Simulation summary

- orthorhombic C₂Cl₄N₃P (space group #63), [001] axis strained uniaxially by -1%: r2SCAN+D3(BJ) directionally averaged hole effective mass (harmonic mean) 1.835 m_0, strain energy 0.186 meV atom⁻¹, uniaxial stress (tension positive) -0.335 GPa
- monoclinic C₁₄H₁₄Br₂NbO₄ (space group #15): HSE06 hybrid DFT maximum absolute site-projected moment within Nb spheres 0.52 μ_B
- In (space group R-3m): r2SCAN meta-GGA (remark: metallic, and in good metals electrons carry most of the heat) B/G ratio 3.16, longitudinal wave velocity 2.85 km/s, transverse wave speed cT 1.35 km/s, mean acoustic wave velocity 1.51 km/s, ΘD 150 K, minimum lattice thermal conductivity 0.34 W/(m·K) [experiment: In (I4/mmm): longitudinal speed of sound = 2.5 km/s, transverse speed of sound = 0.91 km/s, Debye temperature = 112 K (calorimetric, low-temperature limit)]
- trigonal ZnTiTeO₆ (space group #163): r2SCAN meta-GGA electron polaron coupling constant α 2.92, e⁻ polaron binding energy 185 meV, effective longitudinal optical phonon frequency 63 meV
- tetragonal Ca₂HfPt₇As₃ (space group #119): r2SCAN meta-GGA PDOS(EF) of calcium 3d orbitals per eV per atom of Ca 0.15, PDOS(EF) of hafnium 5d orbitals per eV per atom of Hf 0.13, PDOS(EF) of platinum 5d orbitals per eV per atom of Pt 0.27, PDOS(EF) of arsenic 4s orbitals per eV per atom of As 0.027, PDOS(EF) of arsenic 4p orbitals per eV per atom of As 0.30
- LiSH·H2O (space group C2/m): r2SCAN+rVV10 me* at 14° from the ab-plane normal 0.42 m_0, electron effective mass along b 0.51 m_0, conduction-band effective mass at 14° from the a axis 0.66 m_0
- triclinic potassium fluorochromate (space group #1): r2SCAN meta-GGA mean atomic volume 16 Å^3/atom
- Ag2HgI4 (space group I-42m): r2SCAN meta-GGA mean atomic volume 39 Å^3/atom [experiment: Ag2HgI4 (I-4): volume = 36.01 Å³/atom (diffraction)]
- Ba5Dy8Zn4O21 (space group I4/m): r2SCAN meta-GGA average Bader volume of Ba 23.0 Å^3, average Bader volume of Dy 13.0 Å^3, average Bader volume of Zn 9.4 Å^3, average Bader volume of O 13.4 Å^3
- monoclinic Mg₂B₃ (space group #12): GGA-PBEsol average DOS within approximately ±0.4 eV of the Fermi level 0.417 states/eV per atom, maximum phonon frequency at Γ (simulation cell) 1301 cm⁻¹
- tetragonal MgLa₂YN (space group #123), neutral lanthanum vacancy, 30-atom simulation cell: r2SCAN meta-GGA mean outward NN displacement Δr around the defect 0.168 Å, max. displacement of host atoms 0.251 Å
- hexagonal SrCu₄Al₆ (space group #187): r2SCAN meta-GGA distance between the nearest copper and aluminum atoms 2.47 Å, distance between the nearest strontium and aluminum atoms 3.21 Å